Simulation summary

Crystal; Space group; experimental value; Theory; Result
TlAlO2; R32; -; HSE; "computed minimum direct band gap 3.80 eV; crystal density 7.29 g/cc; decomposition energy (negative if stable) -4 meV per atom"
CsScMo2O8; P-3m1, trigonal; -; HSE; computed minimum direct band gap 5.20 eV
cubic RbClO4; F-43m, cubic; -; HSE; computed minimum direct band gap 7.16 eV
ordered Mg0.5Zn0.5Te; I-42d, tetragonal; -; HSE; computed minimum direct band gap 2.79 eV
Be2ThB2O7; Pmn21, orthorhombic; -; HSE; "computed minimum direct band gap 6.52 eV; crystal density 6.38 g/cc"
TlF3; R-3c, rhombohedral; -; HSE; computed minimum direct band gap 3.59 eV
MoAs2Te2; P3m1, trigonal; -; HSE; computed minimum direct band gap 1.42 eV
BaPtTeO6; P312; -; GGA-PBE; computed minimum direct band gap 2.10 eV
CdBeSi2O6; C222, orthorhombic; -; HSE; computed minimum direct band gap 5.75 eV
Ba3(AsO4)As; R3m, rhombohedral; -; HSE; computed minimum direct band gap 2.07 eV
Rb2MgSe2; Ibam, orthorhombic; -; HSE; computed minimum direct band gap 3.51 eV
Ga(NH3)H3; P21/m, monoclinic; -; HSE06+D3; "computed minimum direct band gap 6.01 eV; crystal density 1.81 g/cc; decomposition energy (negative if stable) 28 meV per atom"
cotunnite-type SnCl2; Pnma; band gap 3.9 eV (300 K, diffuse reflectance); HSE; computed minimum direct band gap 4.22 eV
BaSbO2Cl; Cmcm; -; HSE; computed minimum direct band gap 4.04 eV
K2PtF6; P-3m1, trigonal; -; HSE; computed minimum direct band gap 4.87 eV
Rb2TcOF4; Immm, orthorhombic; -; r²SCAN; computed minimum direct band gap 2.22 eV
wurtz-stannite Ag2HgGeS4; Pmn21, orthorhombic; -; HSE; computed minimum direct band gap 1.32 eV
Cs2TiCl4; Cmcm; -; HSE; "computed minimum direct band gap 2.68 eV; crystal density 3.18 g/cc"
MnSbF8; C2/c, monoclinic; -; r2SCAN+U; computed minimum direct band gap 2.93 eV
2H-Ge0.5Si0.5; -; -; HSE06+D3; "computed minimum direct band gap 1.17 eV; crystal density 4.04 g/cc; decomposition energy (negative if stable) 31 meV per atom"
β-Li3PO4; Pmn21; Li3PO4 (Pnma): optical gap 8.37 eV (single crystal, 78 K, optical absorption edge at K = 100 cm-1); HSE; computed minimum direct band gap 8.13 eV
GdCr4O12; R3; -; r2SCAN+U; computed minimum direct band gap 2.07 eV
Al3MoO6; Pna21, orthorhombic; -; r2SCAN+U; computed minimum direct band gap 3.85 eV
SrCdGeO4; I-4; -; HSE; "computed minimum direct band gap 4.10 eV; crystal density 5.12 g/cc; decomposition energy (negative if stable) 108 meV per atom"
AcN; Fm-3m, cubic; -; HSE; computed minimum direct band gap 0.51 eV
Li7NbO4F4; Fmm2, orthorhombic; -; HSE; "computed minimum direct band gap 3.81 eV; crystal density 3.42 g/cc"
Mg2WRe2O12; P21/c, monoclinic; -; HSE; computed minimum direct band gap 4.69 eV
Rb5AuBi2; R-3m, rhombohedral; -; r2SCAN+rVV10; computed minimum direct band gap 0.96 eV
tetragonal CsPb2Cl5; -; -; HSE; computed minimum direct band gap 4.95 eV
MoI3Cl6; R-3, rhombohedral; -; r2SCAN+U+rVV10; computed minimum direct band gap 1.86 eV
In7GeIrO8; F-43m; -; r²SCAN; computed minimum direct band gap 0.85 eV
Rb2O; P-3m1, trigonal; Rb2O (Fm-3m): density 4 g/cm³; HSE06+D3; "computed minimum direct band gap 2.71 eV; crystal density 3.96 g/cc; decomposition energy (negative if stable) 66 meV per atom"